Computed values

Formula; Space group; System; Theory; Theoretical band gap [eV]; experiment
Ba2BiBr; R-3m; -; DD-RSH-CAM; 1.6; -
La6Sb2TeSe3; C2/m, #12; -; HSE; 0.0; -
BaSn(BO3)2; R-3; -; HSE; 5.7; -
Au9CuAg2; Cmmm; at 16 GPa; HISS; 0.0; -
MnFe2; I41/amd, #141; -; r²SCAN; 0.0; -
Ba2O8I3Br; C2, #5; -; GGA-PBEsol; 1.0; -
B2AsSb; R3m, #160; +0.8% biaxial strain in the (0001) plane; HSE; 1.3; -
SnSe0.9Te0.1; Pnma, #62; random substitutional alloy; HSE; 1.0; undoped SnSe0.9Te0.1 (alloy, Pnma): band gap 0.76 eV (95% dense, UV-Vis-NIR reflectance)
(11-20)-oriented FeCo3Pd2 surface; P3m1, #156; 7.8 Å film; r²SCAN; 0.0; -
C16H24Cl2N2O4; P-1; +2% biaxial strain in the (001) plane; HSE06+D3; 2.6; -
CaScZn4; Pmmm, #47; +2% biaxial strain in the (001) plane; TM; 0.0; -
NiAgIn; F-43m, #216; -; HSE; 0.0; -
Ag5Cu3; P4/mmm; +0.75% uniaxial strain along [110]; LDA; 0.0; -
Ba3La8PdF32; P1, #1; -; PBE0; 4.7; -
Cu3Mn4S8; Cm, #8; -; HSE; 0.0; -
SrAuO2; Pmma, #51; -; HSE; 0.0; -
NiFe; P42/mmc, #131; started as P42/mmc; HISS; 0.0; -
(100)-oriented vanadium(II) oxide surface; P4/nmm, #129; 12.6 Å film; HISS; 0.0; -
Sn3PtS6Se2; P3m1; -; PBE0; 1.7; -
wolframite-type magnesium molybdate; -; -1.2% biaxial strain in the (001) plane; WC; 2.5; unstrained MgMoO4 (C2/m): band gap 4.97 eV (single crystal, optical absorption edge)
SrPt2GeSi; P4/nmm, #129; -; HSE; 0.0; -
SrCu2Te2; I4/mmm, #139; +2.4% uniaxial strain along [100]; GGA-PBEsol; 0.2; -
Sn4SiGe3; Cm, #8; -0.5% uniaxial strain along [001]; r²SCAN; 0.0; -
brookite TiO2; Pbca; +1.8% shear strain between [001] and [100]; GGA-PBEsol; 2.3; unstrained TiO2 (brookite, Pbca): band gap 3.0 eV